First-principles data

At the r²SCAN level, Li2SrTiO4 (I-42m) shows a volume of 12.0 Å³/atom.
According to r²SCAN, Ti3BBi (P63/mmc) has an imaginary part of the interband dielectric function at 3 eV of 13 and an imaginary part of the interband dielectric function at 5 eV of 12.
At the r²SCAN level, SnGeSiO6 (P312) shows an EFG Vzz (Sn) of -3.20 ×10²¹ V/m², an EFG asymmetry parameter η at the Sn site of 0.00, an EFG Vzz (Ge) of 2.10 ×10²¹ V/m², an EFG asymmetry parameter η at the Ge site of 0.00, an unsigned quadrupole coupling constant (QCC) of Ge of 9.97 MHz and a highest zero-field quadrupole resonance frequency of the Ge nuclei of 1.66 MHz.
At the r²SCAN level, a (110)-oriented TiIr3Al2 surface (P4/mmm) shows an electron work function of 4.86 eV.
At the SCAN+rVV10 level, Hf3Zr3N2 (R32) (superlattice period 1 + 1) shows a D(E) averaged from about 0.4 eV below to about 0.4 eV above EF of 0.688 states/eV per atom.
According to r²SCAN, CaPtGe (Imm2) has a calculated Eg of 0.00 eV.
At the HSE level, C8H9F2N3O4 (P21) shows a calculated Eg of 4.50 eV.
As measured, MnAlGe (P4/nmm) has a resistivity of 148 μΩ cm (in the basal plane, 300 K, four-probe). According to GGA-PBEsol, Cu2Sb-type MnAlGe (P4/nmm) has a resistivity ρa at T = 300 K of 39 uOhm cm and an electrical resistivity along the c axis at 300 K of 53 uOhm cm.
According to r2SCAN+U shifted to the HSE06 gap, AcFeTeO6 (P-31c) has a long-wavelength index of refraction of 1.91, an ε_inf of 3.67, a refractive index at a wavelength of 589 nm of 1.95, a long-wavelength refractive-index anisotropy of 0.047, a birefringence at 589 nm of 0.055 and an Abbe coefficient of 31.
In experiments on Ti2Ga (P63/mmc), the formation enthalpy is -117 kJ/mol, or -0.404 eV per atom (by high-temperature direct synthesis calorimetry). At the OFR2 level, Ti2Ga (P63/mmc) shows a formation energy from the elements of -0.43 eV atom⁻¹.
At the r²SCAN level, Cu2GaAlSe2S2 (C2) shows a formation energy from the elements of -0.74 eV atom⁻¹.
According to r2SCAN, intrinsic part, bands filled at 300 K, Y5SiTe4 (I4/m) has a σSH (r2SCAN, spin ∥ spin current) of 25 ħ/e S/cm and a spin-Hall conductivity (SHC) at the r²SCAN level of -37 ħ/e S/cm.